With r²SCAN+rVV10, we obtain for amorphous Hf-Al-O-N (cation ratio Hf:Al = 95:5, N/(N+O) = 0.14) (remark: a learned potential made the glass; this method failed its lab check; its conductivities tend to be low) a Allen-Feldman thermal conductivity (100 K) of 0.417 W/(m K), a Allen-Feldman thermal conductivity (150 K) of 0.577 W/(m K), a Allen-Feldman thermal conductivity (200 K) of 0.701 W/(m K), a Allen-Feldman thermal conductivity (250 K) of 0.793 W/(m K), a Allen-Feldman thermal conductivity (400 K) of 0.943 W/(m K) and a Allen-Feldman thermal conductivity (500 K) of 0.990 W/(m K).

With hybrid DFT (HSE06), we obtain for Sn2GeRuS4 (space group Cmc21, #36) a calculated band gap of 2.31 eV.

With hybrid DFT (HSE06), we obtain for MgCeRbCl6 (space group P-31c, #163) a calculated band gap of 4.85 eV.

Calculations on marcasite-type ruthenium diantimonide with DFT (r2SCAN) yield a compliances at 0 K (S11) of 5.03 1/TPa, a compliances at 0 K (S22) of 3.84 1/TPa, a compliances at 0 K (S33) of 5.62 1/TPa, a compliances at 0 K (S12) of -1.27 1/TPa, a compliances at 0 K (S13) of -1.71 1/TPa and a compliances at 0 K (S23) of -0.17 1/TPa.

Calculations on Gd incorporated on the Ta sublattice in B-tantalum pentoxide with r²SCAN with HSE06 band edges (remark: further charges may be stable; 4f levels left out) yield a transition level below conduction band (-1/-2) of 3.51 eV.

Calculations on AlPuSiH (space group P-6m2, #187) with DFT (r2SCAN) yield a nearest neighbours (Al–H) of 2.08 Å, a nearest neighbours (Al–Si) of 2.41 Å and a nearest neighbours (Pu–H) of 2.41 Å.

Calculations on GaBiF6 (space group R-3, #148) (in the unit cell of BiInF6) with DFT (PBEsol) yield a lowest optical phonon at the zone centre (negative if imaginary) of 38.38 cm⁻¹, a long-wavelength refractive index (mean over directions) of 1.564 and a birefringence (extraordinary less ordinary index) of 0.026.

With DFT (r2SCAN), we obtain for LaSc3 (space group P-6m2) a states at the Fermi level per eV per atom of its element (La 5d) of 1.20, a states at the Fermi level per eV per atom of its element (La 4f) of 0.15 and a states at the Fermi level per eV per atom of its element (Sc 3d) of 0.81.

Calculations on Ga3FeLa4O12 (space group P-1, #2) with r²SCAN+U yield an elastic constant (C45) of -0.7 GPa, an elastic constant (C46) of 1.3 GPa and an elastic constant (C56) of -0.5 GPa.

With DFT (r2SCAN), we obtain for Ti5MgO10 (space group P21/m, #11) a nearest neighbours (Ti–O) of 1.81 Å and a nearest neighbours (Mg–O) of 2.00 Å.

With DFT (PBEsol), we obtain for Ge10SiC (space group Cm) a volume of 20.5 Å³/atom.

With DFT (r2SCAN), we obtain for KClO3 (space group P-43m) a density of 1.89 g/cm³, an energy above competing phases of 147 meV/atom and a cohesive energy of 2.90 eV/atom. As measured, KClO3 (P21/m) has a density of 2.34 g/cm³ (290 K).

With hybrid DFT (HSE06), we obtain for Fe3As2O8 (space group P-1, #2) a density of 4.423 g/cm³, a mean distance to the nearest neighbour of 1.750 Å, a lattice constant a of 5.207 Å, a lattice constant b of 5.409 Å, a lattice constant c of 6.776 Å and a mean distance from the Fe site to its 4 nearest neighbours of 2.060 Å.

Calculations on In3Pd2Ba (space group Cmcm, #63) with DFT (r2SCAN) yield a shear modulus of 24 GPa and a Young's modulus of 65 GPa.

With DFT (PBEsol), we obtain for Cu5AgPt4 (space group Pmmm, #47) an energy of formation of -0.09 eV/atom.

Calculations on NbAs2 (niobium diarsenide) (space group C2/m, #12) (under biaxial strain of +2.4% in the (001) plane) with PET-OMat-S (machine-learned potential) yield a volume of 19.2 Å³/atom. In the lab, unstrained NbAs2 (C2/m) shows a volume of 18.01 Å³/atom (295 K, diffraction).